Q: What does r²SCAN+rVV10 give for C14H15BrO (P21)?
A: The mean Bader effective charge QB of C is 0.04 e, the mean Bader effective charge QB of H is 0.04 e, the mean Bader effective charge QB of O is -1.21 e and the mean Bader effective charge QB of Br is -0.07 e.

Task: estimate the r²SCAN result for AlZn₂AuTe₄ (I-42m) (remark: without LO-TO splitting).
Answer: highest phonon wavenumber at q = 0 (without LO–TO splitting) 312 1/cm

Task: estimate the r²SCAN+rVV10 result for InMnYSe₃ (P2₁/m).
Answer: heat capacity per unit mass at constant volume and 298 K 0.291 J g⁻¹ K⁻¹

Q: What does r²SCAN+U give for Na₃CoC₂O₆Cl (Fd-3)?
A: The formation enthalpy is -1.81 eV per atom.

Q: What does r²SCAN give for Ga3AlO6 (R3)?
A: The formation enthalpy is -2.37 eV per atom.

Task: estimate the r²SCAN result for rhombohedral tetraboron carbide.
Answer: axial strain εa (%) at a volume strain of 1% 0.33 and axial strain εc (%) at a volume strain of 1% 0.34

Task: estimate the SevenNet-l3i5 (machine-learned potential) result for In₅Hf₃ (Pmmm).
Answer: Voigt–Reuss–Hill shear modulus 19.80 GPa, VRH Young's modulus 55.20 GPa, Poisson's ratio (Voigt–Reuss–Hill average) 0.394, vL (polycrystal) 3.304 km s⁻¹, transverse wave speed cT in a polycrystalline solid 1.381 km s⁻¹ and Debye characteristic temperature from elastic data 165.5 K

Q: What does r²SCAN give for YRh(BO3)2 (R-3)?
A: The r2SCAN full-QHA average linear CTE at 300 K is 3.3 ×10⁻⁶ K⁻¹ and the fraction of the positive contribution to thermal expansion canceled by modes with negative Grüneisen parameters at 300 K (r2SCAN) is 12 %.

Q: What does rev-vdW-DF2 give for PtSe2Br6 (P-1)?
A: The theoretical band gap Eg is 1.03 eV.

Task: estimate the r²SCAN+U result for NaLiFeCl4 (Imma).
Answer: effective mass of holes in the c direction 20 m₀, hole eff. mass (a direction) 46 m₀ and hole effective mass along the b axis 46 m₀

Task: estimate the LDA result for Sc₂GeSe (R-3m) (under +3.38% shear between [0001] and [1-100]).
Answer: density of electronic states g(E) within roughly 0.2 eV on either side of the Fermi level 0.251 states/eV per atom, average Fermi velocity 5.047 10⁵ m/s, ΔE vs. the undeformed cell 5.375 meV per atom and shear stress τ 2.645 GPa

Q: What does r²SCAN give for AuSbO₃ (C2/m)?
A: The stiffness matrix element C44 is 6.5 GPa, the stiffness matrix element C55 is 18.2 GPa, the stiffness matrix element C66 is 31.9 GPa, the stiffness matrix element C15 is 8.5 GPa, the stiffness matrix element C25 is 2.4 GPa and the stiffness matrix element C35 is 25.1 GPa.

Task: estimate the HSE06 result for Hf7Te (Fm-3m) (remark: doubtful: it includes the strain energy of another functional's geometry).
Answer: formation enthalpy -0.07 eV per atom

Task: estimate the r²SCAN+rVV10 result for GdTeI (Pmmn).
Answer: hole eff. mass (a direction) 0.33 m₀ and hole effective mass along the b axis 0.70 m₀

Task: estimate the HSE06 result for BaBi2O4 (C2/m).
Answer: theoretical minimum vertical gap between the valence and conduction bands 4.05 eV, bandgap calculated with spin–orbit coupling (SOC) 3.91 eV, density ρ 6.49 g/cm3 and energy above the convex hull of competing phases -35 meV per atom

Q: What does PBEsol give for In₃V₂ (C2/m)?
A: The cell volume per atom is 18.6 Å³/atom.

Task: estimate the r²SCAN result for MnCo4Al3 (Pmmm).
Answer: shear modulus 119 GPa and Young's modulus of elasticity 290 GPa

Task: estimate the r²SCAN+rVV10 result for Bi₂CdBaRb₂ (Pmc2₁).
Answer: 4p orbital population per Rb atom (occupied states) 6.0, band center ε_4p − E_VBM of occupied Rb states -12.50 eV, 5p orbital population per Ba atom (occupied states) 6.0, band center ε_5p − E_VBM of occupied Ba states -13.57 eV, 4d orbital population per Cd atom (occupied states) 10 and band center ε_4d − E_VBM of occupied Cd states -8.64 eV

Task: estimate the r²SCAN result for Fe₄CdSr₃O₁₂ (I4/mmm) (remark: the magnetic order is undecided).
Answer: highest magnetic moment on any atom 3.15 Bohr magnetons, Js 0.00 T, absolute DOS spin polarization at EF 0.00 % and energy by which FM order is favored over the best competing order -1.9 meV per magnetic atom

Task: estimate the HSE06 + spin-orbit coupling result for holes in Zr2RuPtSb2 (I-42d).
Answer: thermopower at 300 K for a doping level of 1e+18 cm⁻³ 508 uV/K, thermopower at 300 K for a doping level of 1e+19 cm⁻³ 313 uV/K, thermopower at 300 K for a doping level of 1e+20 cm⁻³ 147 uV/K and thermopower at 300 K for a doping level of 1e+21 cm⁻³ 87 uV/K

Task: estimate the r²SCAN result for Al₈Cr₄Tb (I4/mmm).
Answer: electric field gradient Vzz at Cr -3.17 ×10²¹ V/m², Cr quadrupolar asymmetry parameter ηQ 0.27, abs(CQ) for Cr 11.5 MHz and highest-frequency Cr NQR line 5.81 MHz

Q: What does Stillinger-Weber (force field) give for Zn₃Cd₂Te₅ (I-4m2)?
A: The cell volume per atom is 30.5 Å³/atom.

Task: estimate the r²SCAN result for CuNdO₂ (R-3m) (absolute temperature 300 K).
Answer: frequency below which phonons contribute 50% of κL in 100 nm grains 66 1/cm and frequency below which phonons contribute 90% of κL in 100 nm grains 175 1/cm

Task: estimate the r²SCAN result for Zn₃NiLa₃ (Imm2).
Answer: 3d orbital population per Zn atom (occupied states) 9.9 and EF-referenced center of mass of the occupied Zn 3d partial DOS -7.32 eV

Task: estimate the r²SCAN result for Zn₅Zr (P6/mmm).
Answer: mean imaginary dielectric constant ε₂ due to interband transitions at wavelengths of 800 to 2500 nm 31

Task: estimate the r²SCAN result for Al₁₈Mo₂Mg₃ (Fd-3m).
Answer: Mg RMS displacement per axis at 0 K 0.065 Å, Mo RMS displacement per axis at 0 K 0.032 Å and Al RMS displacement per axis at 0 K 0.054 Å

Q: What does r²SCAN give for AuTlI₂ (C2/m) (+1% [001] uniaxial strain)?
A: The lowest zone-center optical phonon frequency (negative if imaginary) is 26.95 1/cm, the mean electronic dielectric constant ε∞ is 5.058 and the polarization-averaged long-wavelength refractive index is 2.249.

Task: estimate the PBEsol result for NiSO4 (Cmcm).
Answer: unit cell dimension a 5.146 Å, lattice parameter b 7.837 Å and unit-cell parameter c 6.254 Å
Measurements on NiSO4 (Cmcm) find a = 5.155, b = 7.842, c = 6.338 Å (diffraction, on the paper's own axes).

Task: estimate the r²SCAN result for Co₉TbSi₄ (I4/mcm).
Answer: CIELAB lightness 78, CIELAB a* (+ red, − green) 2, CIELAB b* 3 and CIELAB chroma C* 4

Task: estimate the r²SCAN result for Y₅SbTe₄ (I4/mmm).
Answer: theoretical band gap Eg 0.00 eV

Q: What does PET-MAD-S 1.6 (machine-learned potential) give for CdNa₂Cs₂P₂ (R-3m)?
A: The lowest zone-center optical phonon frequency (negative if imaginary) is 34.86 1/cm.

Task: estimate the r²SCAN result for Hf6NiAl2 (Ama2).
Answer: cell volume per atom 19.5 Å³/atom